Simulation summary

InB3Sb2As2 (R3m)
functional: DFT (PBEsol)
c33: 196.1 GPa
c44: 32.35 GPa
νH: 0.289
empirical Vickers hardness estimate: 6.331 GPa
isotropic aggregate VP: 4.884 km s⁻¹
transverse elastic wave velocity in the polycrystal: 2.658 km s⁻¹

LaB6 (Pm-3m)
functional: HSE06+D3
c33: 523 GPa
c44: 98.9 GPa
c66: 98.9 GPa
measured: C44 = 84 GPa (single crystal, 200 K, ultrasonic)

zirconium disilicide (P6222)
functional: DFT (r2SCAN)
c33: 365.4 GPa
c44: 87.24 GPa
νH: 0.193
isotropic aggregate VP: 7.491 km s⁻¹
transverse elastic wave velocity in the polycrystal: 4.621 km s⁻¹
θD from elastic constants: 594.7 K
measured: ZrSi2 (Cmcm): Poisson's ratio = 0.22, Debye temperature = 678 K

GdAgOSe (P4/nmm)
functional: DFT (r2SCAN)
c33: 105.4 GPa
c44: 29.07 GPa
largest local spin magnetic moment μ_spin: 6.920 μ_B
νH: 0.296
isotropic aggregate VP: 4.067 km s⁻¹
transverse elastic wave velocity in the polycrystal: 2.190 km s⁻¹

filled skutterudite CeOs4P12
functional: r2SCAN+rVV10
c33: 374 GPa
c44: 130 GPa
c66: 130 GPa

Cs2YScS4 (P-3m1)
functional: hybrid DFT (HSE06)
c33: 95.08 GPa
c44: 24.78 GPa
νH: 0.250
isotropic aggregate VP: 4.563 km s⁻¹
transverse elastic wave velocity in the polycrystal: 2.633 km s⁻¹
θD from elastic constants: 288.8 K

cubic niobium carbide
functional: r2SCAN+rVV10
c33: 694 GPa
c44: 183 GPa
c66: 183 GPa
measured: C44 = 150 GPa (rock salt, single crystal)

tistarite (titanium(III) oxide)
functional: DFT (LDA)
c33: 354 GPa
c44: 99.9 GPa
c66: 87.8 GPa

CsCl-type ammonium chloride (P-43m)
functional: vdW-DF3-opt2
c33: 48.6 GPa
c44: 15.8 GPa
c66: 15.8 GPa

Ti4Ag3Hg (I4/mmm)
functional: DFT (PBEsol)
c33: 187.9 GPa
c44: 81.32 GPa
νH: 0.349
isotropic aggregate VP: 4.559 km s⁻¹
transverse elastic wave velocity in the polycrystal: 2.196 km s⁻¹
θD from elastic constants: 287.7 K

Ru4RhAl5 (P4/mmm)
functional: DFT (PBEsol)
c33: 351.9 GPa
c44: 129.4 GPa
νH: 0.275
isotropic aggregate VP: 6.781 km s⁻¹
transverse elastic wave velocity in the polycrystal: 3.777 km s⁻¹
θD from elastic constants: 530.4 K

AlB2-type chromium diboride
functional: DFT (PBE)
c33: 442 GPa
c44: 150 GPa
c66: 236 GPa
measured: C33 = 343.3 GPa (single crystal, 300 K, rectangular parallelepiped resonance), C44 = 143.1 GPa (single crystal, 300 K, rectangular parallelepiped resonance), C66 = 233.2 GPa (single crystal, 300 K, rectangular parallelepiped resonance)